DFT results

| Compound | Symmetry | Functional | Result | observed |
|---|---|---|---|---|
| Zn5Ni5La2 | #47 | DFT (r2SCAN) | plasma frequency 3.89 eV; rms Fermi velocity 3.88 ×10⁵ m/s; resistivity times mean free path 13.9 ×10⁻¹⁶ Ω m²; lowest plasma frequency 3.25 eV; highest plasma frequency 4.72 eV; resistivity times mean free path along best axis 9.86 ×10⁻¹⁶ Ω m² | - |
| RuO2 | #136 | DFT (r2SCAN) | highest mode slope 5.0 cm-1/GPa; highest mode Gruneisen parameter 1.85; least Gruneisen parameter of modes from 50 cm-1 -2.9; bulk modulus 261 GPa | bulk modulus 270 GPa (single crystal, high-pressure single-crystal X-ray diffraction) |